r²SCAN predicts that Sc3O2N [P-3m1] has a ΔEf of -2.88 eV/atom.
r²SCAN+rVV10 shifted to the HSE06 gap predicts that Li2BiSbTe4 [P2/m] has a RI (589 nm, ⊥ bc plane) of 5.23, a refractive index n in the crystallographic c direction at λ = 589 nm of 5.78 and a nb(589 nm) of 5.93.
r²SCAN gives CePt3B [P4mm] an absorptive part of the interband relative permittivity at 0.5 eV of 33, an absorptive part of the interband relative permittivity at 0.75 eV of 25, an absorptive part of the interband relative permittivity at 1 eV of 30, an absorptive part of the interband relative permittivity at 1.25 eV of 34, an absorptive part of the interband relative permittivity at 1.5 eV of 30 and an absorptive part of the interband relative permittivity at 2 eV of 32.
r²SCAN+rVV10 with HSE06 band edges predicts that chromium substituting for indium in InAsS4 [I-4] (in the growth that favours it most) (remark: further charges may be stable) has a formation energy E_f of the defect with charge -3 for a Fermi level at the top of the valence band of 8.93 eV.
r²SCAN, harmonic gives SrCuTeF [P4/nmm] (element: Te) a r2SCAN frequency of the lowest optical mode at Γ (negative values denote imaginary frequencies) of -16 cm^-1, a highest Γ-point phonon frequency without LO-TO splitting (r2SCAN) of 271 cm^-1, a minimum r2SCAN phonon frequency at cell-doubling zone-boundary points (negative if imaginary) of -30 cm^-1, a most negative vibrational frequency with the r2SCAN meta-GGA (0 if all frequencies are real) of -30 cm^-1 and a phonon cutoff frequency from r2SCAN of 353 cm^-1.
r²SCAN predicts that Mg2IrPt [P4/mmm] has an average net Bader charge per Mg atom of 1.62 e, an average net Bader charge per Ir atom of -1.67 e and an average net Bader charge per Pt atom of -1.58 e.
PBEsol gives CsNaO2Cl [Cm] a frequency of the lowest Γ-point optical mode (negative values denote imaginary frequencies) of 62.07 cm^-1.
r²SCAN gives SrCuAsF [P4/nmm] a compression modulus of 68 GPa.
r²SCAN predicts that La2Pt8Sn [Amm2] has a La 5d projected DOS at the Fermi level (states/eV per La atom) of 0.28, a La 4f projected DOS at the Fermi level (states/eV per La atom) of 0.043, a Pt 5d projected DOS at the Fermi level (states/eV per Pt atom) of 0.41, a Sn 5s projected DOS at the Fermi level (states/eV per Sn atom) of 0.050 and a Sn 5p projected DOS at the Fermi level (states/eV per Sn atom) of 0.31.
r²SCAN predicts that Ti2NbRe [Fm-3m] has a site magnetic moment (max.) of 0.57 μ_B, a magnetisation μ0M of 0.00 T, a magnitude of the spin polarisation of the Fermi-level density of states of 0.00 % and an E(lowest non-FM order) − E(FM) of -5 meV per magnetic atom.
LDA gives B2 zirconium cobalt [Pm-3m] a lattice constant a of 3.105 Å. Measurements on it find a = 3.194 Å (diffraction).
r²SCAN+rVV10 gives La5Sb3Br [P63/mcm] an average interband dielectric loss factor ε″ over the 800–2500 nm band of 23.